{"formula": "UPd₂Pb₂", "sg": "I4/mmm, No. 139", "xc": "MACE-MPA-0 (machine-learned potential)", "remark": "doubtful: it relaxed to a cell whose proportions differ from the given one's by over 8%", "volume [Å³/atom]": 23.8}
{"formula": "RbTlW₂O₈", "sg": "P-3m1, No. 164", "xc": "r2SCAN shifted to the HSE06 gap", "refractive index at 589 nm (across c)": 1.79, "refractive index at 589 nm (along c)": 1.82}
{"formula": "V₂Rh₆Pt", "sg": "C2/m, No. 12", "xc": "r2SCAN", "colour CIELAB (L*)": 89, "colour CIELAB (a*)": 0.00, "colour CIELAB (b*)": 0.00, "colour CIELAB (C*)": 1}
{"formula": "β-HgS", "sg": "F-43m, No. 216", "xc": "QSGW", "calculated band gap [eV]": 0.65, "experiment": "HgS (F-43m): optical gap = 0.54 eV (film, absorption edge from transmission and reflection)"}